Calculations on orthorhombic Ti$_{3}$Pt$_{3}$Zn$_{2}$ [Immm] with r2SCAN meta-GGA yield a largest magnetic moment from the spin density integrated over an atomic sphere of 0.82 μB.
With r2SCAN+U, we obtain for tetragonal ZnNiGeO$_{4}$ [P4$_{1}$22] a largest magnetic moment from the spin density integrated over an atomic sphere of 1.70 μB and a relative energy of the lowest-lying non-altermagnetic spin structure (lowest altermagnet taken as zero) of -5.8 meV per magnetic atom.
Calculations on tetragonal TiV$_{2}$Sb [P4$_{2}$/mmc] with r2SCAN meta-GGA yield a largest magnetic moment from the spin density integrated over an atomic sphere of 1.34 μB and a relative energy of the lowest-lying non-altermagnetic spin structure (lowest altermagnet taken as zero) of -51 meV per magnetic atom.
With r2SCAN meta-GGA, we obtain for orthorhombic Ba$_{2}$RhO$_{5}$ [Pnma] a largest magnetic moment from the spin density integrated over an atomic sphere of 1.14 μB and a relative energy of the lowest-lying non-altermagnetic spin structure (lowest altermagnet taken as zero) of -21 meV per magnetic atom.
Calculations on Y2CrIr3 [R-3m] with r2SCAN meta-GGA yield a largest magnetic moment from the spin density integrated over an atomic sphere of 2.45 μB.
With r2SCAN+rVV10, we obtain for orthorhombic Cs$_{5}$Am$_{2}$S$_{4}$ICl$_{8}$ [Immm] a largest magnetic moment from the spin density integrated over an atomic sphere of 5.56 μB.
Calculations on cubic Rb$_{2}$SrMnBr$_{6}$ [Fm$\bar{3}$m] with r2SCAN+U+rVV10 yield a largest magnetic moment from the spin density integrated over an atomic sphere of 4.54 μB.
Calculations on CeIr2P2 [P4/nmm] with r2SCAN meta-GGA yield a largest magnetic moment from the spin density integrated over an atomic sphere of 0.69 μB.
With r2SCAN meta-GGA, we obtain for monoclinic Na$_{3}$Mg$_{2}$NpSe$_{6}$ [C2/m] a largest magnetic moment from the spin density integrated over an atomic sphere of 2.65 μB.
With r2SCAN meta-GGA, we obtain for Mn2FeAl [Pmm2] a largest magnetic moment from the spin density integrated over an atomic sphere of 3.45 μB.
With r2SCAN meta-GGA, we obtain for orthorhombic CeNiSnH [Pnma] a largest magnetic moment from the spin density integrated over an atomic sphere of 0.87 μB.
With r2SCAN+rVV10, we obtain for monoclinic C$_{6}$H$_{6}$Cl$_{2}$FeN$_{2}$S$_{2}$ [C2/c] a largest magnetic moment from the spin density integrated over an atomic sphere of 3.44 μB.
With r2SCAN meta-GGA, we obtain for hexagonal Sr$_{3}$FeN$_{3}$ [P6$_{3}$/m] a largest magnetic moment from the spin density integrated over an atomic sphere of 1.69 μB.
Calculations on monoclinic AgMnPtO$_{6}$ [C2/c] with r2SCAN meta-GGA yield a largest magnetic moment from the spin density integrated over an atomic sphere of 2.32 μB.
Calculations on ZnMnSiO4 [Cmcm] with r2SCAN+U yield a largest magnetic moment from the spin density integrated over an atomic sphere of 4.27 μB, an average spin splitting within 1 eV below the valence band maximum of 0.006 eV, an avg. spin splitting (CBM to CBM + 1 eV) of 0.001 eV and a relative energy of the lowest-lying non-altermagnetic spin structure (lowest altermagnet taken as zero) of 0.3 meV per magnetic atom.
Calculations on orthorhombic LiNiPO$_{4}$ [Cmcm] with r2SCAN+U yield a largest magnetic moment from the spin density integrated over an atomic sphere of 1.73 μB and a relative energy of the lowest-lying non-altermagnetic spin structure (lowest altermagnet taken as zero) of -3.1 meV per magnetic atom. In experiments on LiNiPO4 (olivine, Pnma), the ordered moment is 2.2 μB (for Ni).
With r2SCAN meta-GGA, we obtain for cubic Ba$_{2}$CaRhO$_{6}$ [Fm$\bar{3}$m] a largest magnetic moment from the spin density integrated over an atomic sphere of 1.25 μB.
Calculations on orthorhombic Ca$_{2}$MnSb$_{2}$ [Cmc2$_{1}$] with r2SCAN+rVV10 yield a largest magnetic moment from the spin density integrated over an atomic sphere of 4.18 μB and a relative energy of the lowest-lying non-altermagnetic spin structure (lowest altermagnet taken as zero) of -34 meV per magnetic atom.
Calculations on cubic La$_{3}$Co$_{4}$Al$_{4}$ [I$\bar{4}$3m] with r2SCAN meta-GGA yield a largest magnetic moment from the spin density integrated over an atomic sphere of 1.13 μB and a relative energy of the lowest-lying non-altermagnetic spin structure (lowest altermagnet taken as zero) of -7.2 meV per magnetic atom.
With r2SCAN+U, we obtain for triclinic RaCrP$_{2}$O$_{7}$ [P$\bar{1}$] a largest magnetic moment from the spin density integrated over an atomic sphere of 3.11 μB.
Calculations on cubic La$_{21}$Mn$_{8}$C$_{12}$Bi$_{7}$ [Fm$\bar{3}$m] with r2SCAN meta-GGA yield a largest magnetic moment from the spin density integrated over an atomic sphere of 2.56 μB and a relative energy of the lowest-lying non-altermagnetic spin structure (lowest altermagnet taken as zero) of -39 meV per magnetic atom.
Calculations on monoclinic Na$_{2}$Mn$_{2}$SnS$_{6}$ [C2/m] with r2SCAN meta-GGA yield a largest magnetic moment from the spin density integrated over an atomic sphere of 3.66 μB.
Calculations on FeRuRh6 [P4/mmm] with r2SCAN meta-GGA yield a largest magnetic moment from the spin density integrated over an atomic sphere of 3.43 μB.
With r2SCAN meta-GGA, we obtain for hexagonal Y$_{2}$Sc [P$\bar{6}$2m] a largest magnetic moment from the spin density integrated over an atomic sphere of 0.63 μB.
With r2SCAN+U, we obtain for triclinic FeV$_{2}$O$_{6}$ [P$\bar{1}$] a largest magnetic moment from the spin density integrated over an atomic sphere of 3.44 μB.
Calculations on orthorhombic YCrS$_{3}$ [Pnma] with r2SCAN meta-GGA yield a largest magnetic moment from the spin density integrated over an atomic sphere of 2.68 μB and a relative energy of the lowest-lying non-altermagnetic spin structure (lowest altermagnet taken as zero) of -9.1 meV per magnetic atom.
With r2SCAN meta-GGA, we obtain for NiAs-type MnSe a largest magnetic moment from the spin density integrated over an atomic sphere of 4.33 μB, an average spin splitting within 1 eV below the valence band maximum of 0.218 eV, an avg. spin splitting (CBM to CBM + 1 eV) of 0.035 eV and a relative energy of the lowest-lying non-altermagnetic spin structure (lowest altermagnet taken as zero) of 51 meV per magnetic atom.
Calculations on MnFeAlSi [I-4m2] with r2SCAN meta-GGA yield a largest magnetic moment from the spin density integrated over an atomic sphere of 2.86 μB.
Calculations on LuFePoO6 [P-31c] with r2SCAN+U yield a largest magnetic moment from the spin density integrated over an atomic sphere of 4.02 μB.
With r2SCAN+U, we obtain for tetragonal CrTiTaO$_{6}$ [P4$_{2}$nm] a largest magnetic moment from the spin density integrated over an atomic sphere of 2.42 μB and a relative energy of the lowest-lying non-altermagnetic spin structure (lowest altermagnet taken as zero) of -1.2 meV per magnetic atom.
With r2SCAN meta-GGA, we obtain for orthorhombic PdAsO$_{4}$ [Pnc2] a largest magnetic moment from the spin density integrated over an atomic sphere of 0.50 μB and a relative energy of the lowest-lying non-altermagnetic spin structure (lowest altermagnet taken as zero) of -58 meV per magnetic atom.
Calculations on tetragonal V$_{5}$CrGa$_{2}$ [I4/mmm] with r2SCAN meta-GGA yield a largest magnetic moment from the spin density integrated over an atomic sphere of 0.78 μB and a relative energy of the lowest-lying non-altermagnetic spin structure (lowest altermagnet taken as zero) of -11 meV per magnetic atom.